monoclinic PdSiSeS<sub>2</sub> (space group C2/m), at T = 600 K; r²SCAN+rVV10; median mean free path of heat-carrying phonons: 23 nm; median v<sub>g</sub> of heat-carrying phonons: 2.5 km s⁻¹; median heat-carrier lifetime: 8.3 ps
HfMn2Pt9 (space group P4/mmm); DFT (r2SCAN); Mn spin moment magnitude (with SOC): 4.09 μ_B; total spin magnetic moment with spin-orbit coupling: 9.33 μB per formula unit
trigonal NaCmF<sub>4</sub> (space group P3); DFT (r2SCAN); energy above the convex hull: 0.0 meV per atom; crystal binding energy relative to isolated atoms: 5.25 eV per atom; mass density: 7.30 g/cm³; total magnetic moment: 2.33 μB per formula unit; energy of formation including the spin-orbit interaction: -3.838 eV per atom
cubic GaCu<sub>3</sub> (space group Pm-3m); DFT (r2SCAN); Cu-3d N(E<sub>F</sub>) per eV per Cu atom: 0.096; Ga-4s N(E<sub>F</sub>) per eV per Ga atom: 0.066; Ga-4p N(E<sub>F</sub>) per eV per Ga atom: 0.47
Cu3TeS3Cl (space group R3m); DFT (r2SCAN); constant-volume specific heat capacity at 298 K: 0.413 J/g·K
Cs2Cu2P6O18·8H2O (space group P-1); DFT (r2SCAN); cell volume per atom: 11 Å³ per atom; vs experiment: volume = 11.66 Å³/atom (diffraction)
Ta4Nb2Si3C3 (space group C2/c); DFT (r2SCAN); 5d orbital population per Ta atom (occupied states): 4.0; DOS-weighted average of E − E<sub>F</sub> over occupied Ta 5d states: -3.77 eV; 4d orbital population per Nb atom (occupied states): 4.2; DOS-weighted average of E − E<sub>F</sub> over occupied Nb 4d states: -3.54 eV; 3p orbital population per Si atom (occupied states): 2.8; DOS-weighted average of E − E<sub>F</sub> over occupied Si 3p states: -3.54 eV
monoclinic AuV<sub>2</sub> (space group C2/m); DFT (r2SCAN); modulus of rigidity (G): 56.0 GPa; Young's modulus (Y): 150 GPa; Poisson's ratio: 0.34; mass density: 11.1 g/cm³; bulk modulus: 153 GPa; universal anisotropy index (5G_V/G<sub>R</sub> + K<sub>V</sub>/K<sub>R</sub> − 6): 1.4